Calculated properties

Calculations on Ca2MgRh4P3 in P-4m2 with DFT (r2SCAN) yield a quadrupole coupling size (Mg) of 1.01 MHz and a highest NQR line (Mg) of 0.304 MHz.
Calculations on a film of I4/mcm Ta2B(001) on Fm-3m Au(100) with r²SCAN+rVV10 yield a work of separation of 4.38 J/m², a shortest distance across of 2.74 Å and a contact potential of -0.157 eV.
With DFT (r2SCAN), we obtain for La2HfN2Te2 in I4/mmm, #139 an elastic constant (C11) of 217 GPa, an elastic constant (C12) of 92.0 GPa, an elastic constant (C13) of 27.4 GPa, an elastic constant (C33) of 35.7 GPa, an elastic constant (C44) of 36.9 GPa and an elastic constant (C66) of 105 GPa.
Calculations on ScPd2Cd in Fm-3m with revTPSS yield a density of states within about 0.2 eV of the Fermi level of 0.574 states/eV per atom and a mean Fermi velocity of 6.300 10⁵ m/s.
Calculations on La3NbO7 in Cmcm with DFT (r2SCAN) yield a bulk modulus of 129 GPa.
Calculations on AlN(001) in P42/mnm, #136 (AlN termination above AlN) with DFT (r2SCAN) yield a filled surface states above valence top of 0.59 eV, an empty surface states below conduction bottom of 1.08 eV and a tensile surface stress averaged over directions of -0.4 N/m.
With r²SCAN+rVV10, we obtain for Rb2Na3CuAs2 in P63/mmc, #194 an energy above hull of 40 meV/atom, a cohesive energy of 2.35 eV/atom and a density of 3.26 g/cm³.
Calculations on tetragonal Cu3AsS4 (under uniaxial strain of +2% in the [100] direction) with DFT (r2SCAN) (remark: without LO-TO splitting) yield a highest zone-center phonon frequency of 327 cm⁻¹.
With DFT (r2SCAN), we obtain for ZnBe3Te4 in P-43m, #215 an energy of the cheapest swap of two unlike atoms of -0.09 eV.
Calculations on Ge2CdS2Te in P3m1 with DFT (r2SCAN) yield a lowest optical phonon at the zone centre (negative if imaginary) of 30.48 cm⁻¹.
Calculations on FePd2Pt in P4/mmm, #123 with DFT (r2SCAN) yield an interband ε2 (3 eV) of 14 and an interband ε2 (5 eV) of 5.2.
With DFT (r2SCAN), we obtain for Mg2Pd2InGa in Pmc21 an interband ε2 (0.5 eV) of 109, an interband ε2 (0.75 eV) of 65, an interband ε2 (1 eV) of 32, an interband ε2 (1.25 eV) of 22, an interband ε2 (1.5 eV) of 19 and an interband ε2 (2 eV) of 15.
Calculations on In2VTe4 in P-3m1 with r²SCAN+rVV10 yield a mean spins with what they induce (V) of 3 μB.
Calculations on ScNbP2 in R-3m, #166 with DFT (PBEsol) yield a density of states within about 0.2 eV of the Fermi level of 0.378 states/eV per atom, a mean Fermi velocity of 4.836 10⁵ m/s, a shear modulus (Hill average) of 84.38 GPa, a Young's modulus (Hill average) of 211.1 GPa, an elastic constant C11 of 251.1 GPa and an elastic constant C12 of 69.85 GPa.
With DFT (r2SCAN), we obtain for Cu9Au2Ge in P4/mmm a theoretical band gap of 0.00 eV.
Calculations on beta-NiC2O4 with DFT (PBEsol) yield a mean electron effective mass of 1.77 electron masses.
With r²SCAN+rVV10, we obtain for Ba6Se5 in C2/m a net magnetic moment of 0.08 μB per atom.
With HSE12s, we obtain for Fe substituting for Al in τ-MnAl in P4/mmm (1 in 16) a density of states within about 0.4 eV of the Fermi level of 0.353 states/eV per atom, a spin polarisation near the Fermi level of -51.39 % and a largest spin moment on one atom of 3.969 μB.
Calculations on Zr3O3N2 in Cmcm, #63 with r²SCAN shifted to the HSE06 gap yield a refractive index at 589 nm (along a) of 2.43, a refractive index at 589 nm (along b) of 2.24 and a refractive index at 589 nm (along c) of 2.29.
With hybrid DFT (HSE06), we obtain for ScHfAl4 in F-43m, #216 a density of states within about 0.2 eV of the Fermi level of 0.265 states/eV per atom.
Calculations on NaAl(CO3)(OH)2 in Imma, #74 with hybrid DFT (HSE06) yield a theoretical band gap of 7.06 eV.
Calculations on Cu vacancy in CuAlS2 in P-4m2 (in the growth that favours it most) with r²SCAN with HSE06 band edges yield a formation energy with Fermi level at valence band top (charge 0) of 0.62 eV and a formation energy with Fermi level at valence band top (charge -1) of 0.85 eV.
Calculations on Ca2Ni6As5 in I4/mmm, #139 with DFT (r2SCAN) yield a colour CIELAB (L*) of 74, a colour CIELAB (a*) of -1, a colour CIELAB (b*) of 5 and a colour CIELAB (C*) of 5.
Calculations on C32H16I2N8Sn in P-1, #2 with r²SCAN+rVV10 shifted to the HSE06 gap yield a refractive index at long wavelengths of 2.48, an electronic permittivity of 6.16, a refractive index at 589 nm of 1.20, a birefringence at long wavelengths of 1.120, a birefringence at 589 nm of 1.115 and an onset of direct absorption at 1 per μm of 1.42 eV.
With PBEsol ΔSCF, scaled to measurement, we obtain for Cs2BaCaH6 in Fm-3m an estimated energy of Ce³⁺'s lowest 4f-5d absorption of 2.18 eV.
With r²SCAN+rVV10, we obtain for Tl3TeBr7 in Cm, #8 a volume of 36.2 Å³ per atom.
With hybrid DFT (HSE06), we obtain for ZrAg5O3 in P31m, #157 a theoretical band gap of 0.00 eV.
Calculations on a film of I4/mmm Ca2ZnN2(001) on P4/nmm BaHfN2(001) with r²SCAN+rVV10 yield a work of separation of 1.06 J/m², a shortest distance across of 2.39 Å and an interface dipole of 0.23 eV.
Calculations on Ta7V in Pmmm, #47 (+1.6% (100) biaxial strain) with PET-OMat-S (machine-learned potential) yield an energy relative to the unstrained cell of 4.685 meV/atom and a mean in-plane stress, positive in tension of 2.545 GPa.
With DFT (r2SCAN), we obtain for SrPdAuZn in R3m, #160 a states at the Fermi level per eV per atom of its element (Sr 4d) of 0.37, a states at the Fermi level per eV per atom of its element (Pd 4d) of 0.14, a states at the Fermi level per eV per atom of its element (Au 5d) of 0.053 and a states at the Fermi level per eV per atom of its element (Zn 3d) of 0.008.
Calculations on CdIn4Sb4Se in R3m, #160 with r²SCAN+rVV10 yield a bulk over shear modulus of 2.23, a longitudinal sound speed of 3.63 km/s, a transverse sound speed of 1.92 km/s, a mean sound speed of 2.15 km/s, a Debye temperature of 198 K and a minimum lattice thermal conductivity of 0.40 W/(m K).
Calculations on CaIr2As2 in P3221, #154 with DFT (r2SCAN) yield a quadrupole coupling size (As) of 62.3 MHz and a highest NQR line (As) of 31.8 MHz.